Computed values

Q: What does r²SCAN give for a tin substitutional on gallium in Ag2InGaTe4 in I-4, No. 82 (1 out of 5)?
A: The substitution energy is 1.1 eV.

Task: estimate the r²SCAN result for ScCoSn in Pnma, No. 62.
Answer: formation enthalpy -0.5 eV atom⁻¹

Q: What does r²SCAN+rVV10 give for tungsten(VI) dioxydiiodide in Imm2, No. 44?
A: The density is 6.36 g/cc, the formation energy with respect to competing phases is -27 meV per atom and the cohesive energy Ec is 4.75 eV atom⁻¹.
When WO2I2 (monoclinic) is measured, the density is 6.39 g/cm³ (298 K).

Q: What does PBE give for K2Eu2OS2 in I4/mmm, No. 139?
A: The volume per atom is 26 Å3/atom.

Task: estimate the RPBE result for YScAlN3 in P3m1 (-3% biaxial strain in the (0001) plane).
Answer: calculated band gap 0.3 eV

Q: What does r²SCAN give for ThPd2 in I4/mmm?
A: The volume per atom is 21 Å3/atom.

Task: estimate the r²SCAN result for beryllium difluoride in I4_132, No. 214.
Answer: formation enthalpy -3.4 eV atom⁻¹
In experiments on BeF2 (phase not stated), the formation enthalpy is -1027 kJ/mol, or -3.548 eV/atom (298 K).

Task: estimate the HSE06 result for LiLuO2 in R-3m, No. 166.
Answer: formation enthalpy -2.9 eV atom⁻¹

Task: estimate the GW (G₀W₀@r²SCAN) result for TlSe-type thallium indium sulfide in I4/mcm, No. 140 (start: r²SCAN).
Answer: calculated band gap 2.0 eV
Experiment gives TlInS2 (monoclinic layered, C2/c) a band gap of 2.23 eV (300 K, optical measurements).

Task: estimate the PBE result for NaCl-type neptunium monobismuthide.
Answer: density 11.17 g/cc, cohesive energy Ec 3.81 eV atom⁻¹ and N(EF) 1.88 per eV per atom

Q: What does PET-MAD-S 1.6 (machine-learned potential) give for LaZn5 in P6/mmm, No. 191?
A: The formation enthalpy is -0.4 eV atom⁻¹.
Measurements on it find a formation enthalpy of -188 kJ/mol (at 298 K, by solution calorimetry in tin).

Task: estimate the PBEsol result for tetragonal PbTiO3 in P4mm (-0.8% biaxial strain in the (001) plane).
Answer: volume per atom 13 Å3/atom
Experimentally, unstrained PbTiO3 (P4mm) has a volume of 12.63 Å³/atom (diffraction).

Q: What does HSE06@PBE give for rock salt strontium monoselenide?
A: The calculated band gap is 3.1 eV.
Experiment gives it a band gap of 3.81 eV (NaCl type, single crystal, 2 K, indirect, X conduction band to Γ valence band).

Task: estimate the r²SCAN result for LiSnSb in P4/nmm.
Answer: formation energy with respect to competing phases 61 meV per atom and N(EF) 0.04 per eV per atom

Task: estimate the r²SCAN result for Cs2MoO2F4 in Cm, No. 8.
Answer: volume per atom 19 Å3/atom

Task: estimate the MACE-MPA-0 (machine-learned potential) result for AlB2-type yttrium diboride in P6/mmm, No. 191 (-2.4% (0001) biaxial strain).
Answer: volume per atom 12 Å3/atom
Experiment gives unstrained YB2 (P6/mmm) a volume of 12.12 Å³/atom (diffraction).

Q: What does r²SCAN+rVV10 give for Ag2SiP2 in I-42d?
A: The density is 5.61 g/cc, the formation energy with respect to competing phases is -8 meV per atom and the cohesive energy Ec is 3.76 eV atom⁻¹.

Task: estimate the PBE result for Ni3Sn in Pmmn, No. 59 (remark: doubtful).
Answer: density of states N(E) averaged over approximately EF ± 0.2 eV 0.679 states/eV per atom

Task: estimate the r²SCAN result for NaAlSiS4 in I-4, No. 82.
Answer: maximum thickness-extensional electromechanical coupling k_t² 5.0 %, d33,max 18.3 pC/N, maximum longitudinal piezoelectric stress coefficient 0.43 C/m², maximum e31,f 0.76 C/m², maximum longitudinal piezoelectric voltage coefficient 230.2 mV m/N and max. harvester FoM e31,f²/ε 7.6 GPa

Task: estimate the r²SCAN result for BaSiN2 in Cccm, No. 66.
Answer: density 5.04 g/cc, formation energy with respect to competing phases 58 meV per atom and cohesive energy Ec 5.39 eV atom⁻¹

Task: estimate the r²SCAN+rVV10 with independent particles and HSE06's gap, where absorption reaches 1 per μm result for LiYSe2 in R-3m, No. 166 (remark: by direct transitions alone, 1.30 eV above the indirect gap).
Answer: photon energy at α = 1 × 10⁴ cm⁻¹ 3.62 eV

Q: What does DD-r²SCANH give for LiPO3 in Aem2?
A: The DD-r²SCANH direct–fundamental gap difference Eg,dir − Eg is 0.45 eV.

Task: estimate the r²SCAN result for gamma-TiH in P42/mmc.
Answer: ħω_p (r²SCAN) 3.27 eV, r2SCAN resistivity of a square wire of width 8 nm at 300 K 22.2 micro-ohm cm, phonon-limited resistivity at 77 K from the Ziman formula (r2SCAN) 3.57 micro-ohm cm, phonon-limited (1/ρ)(dρ/dT) at T = 300 K from r2SCAN 0.38 % per K, Drude relaxation time at 300 K 14.8 fs and resistivity anisotropy ρ_max/ρ_min (r2SCAN) 3.26

Q: What does PBE give for alpha-nickel sulphide in P6_3/mmc, No. 194?
A: The ρλ figure of merit for basal-plane transport is 15.40 10⁻¹⁶ Ω m² and the ρλ along the c-axis is 7.374 10⁻¹⁶ Ω m².

Q: What does PBEsol give for WVC2 in P-3m1, No. 164?
A: The volume per atom is 10 Å3/atom.

Task: estimate the PBEsol result for AgIn in P-3m1.
Answer: density of states N(E) averaged over approximately EF ± 0.2 eV 0.339 states/eV per atom, mean Fermi velocity ⟨vF⟩ 10.19 10⁵ m/s, unscreened plasma energy averaged over polarisation directions 8.599 eV, ωp (basal plane) 8.939 eV, Drude ħω_p (c-axis component) 7.877 eV and ρ × λ (directional average) 8.909 10⁻¹⁶ Ω m²

Task: estimate the r²SCAN result for Cu4Be3Al in Im-3m, No. 229.
Answer: minimum plasma energy over polarizations 8.80 eV, total solar absorptance of a smooth, flat surface 18 %, −Re(ε)/Im(ε) at a wavelength of 800 nm 9.95, reflectance at 800 nm 96 % and daylight transmittance at a film thickness of 10 nm 76 %

Q: What does r²SCAN give for dibarium trisilicate in P2_1/c, No. 14?
A: The mean free path above which phonons carry half of the heat at 300 K (Boltzmann transport, r²SCAN) is 9.8 nm and the relative weight of four-phonon processes in the scattering of heat-conducting phonons at 300 K (r2SCAN Boltzmann transport) is 15 %.

Task: estimate the r²SCAN, from the optical spectrum result for BaI2F in P4/nmm.
Answer: Drude plasma frequency 4.00 eV

Q: What does r²SCAN+rVV10 give for LiSbS2 in Cmc2_1, No. 36?
A: The formation energy with respect to competing phases is 41 meV per atom.

Task: estimate the r²SCAN result for SnSe:Na (N_Na = 10^16 cm⁻³, T_growth = 320 °C, anion share = 1) (remark: an upper limit).
Answer: log₁₀(compensating charge density/cm⁻³) 12

Q: What does a learned potential, quasi-harmonic to first order, on a structure that the potential relaxed and DFT didn't give for Li4MoRh6Sb6 in Im-3m, No. 229?
A: The MLIP-predicted CLTE at T = 300 K, averaged over the three axes is 8.8 10⁻⁶/K, the mean linear thermal expansion coefficient from 300 to 1000 K predicted by a machine-learning potential is 9.4 10⁻⁶/K, the MLIP-predicted mode-averaged Gruneisen parameter at T = 300 K is 1.43, the thermal pressure coefficient αK_T at 300 K (MLIP) is 3.14 MPa/K, the axial thermal expansivity along a at T = 300 K using a machine-learned force field is 8.8 10⁻⁶/K and the coefficient of thermal expansion in the b direction at 300 K calculated with a machine learning interatomic potential is 8.8 10⁻⁶/K.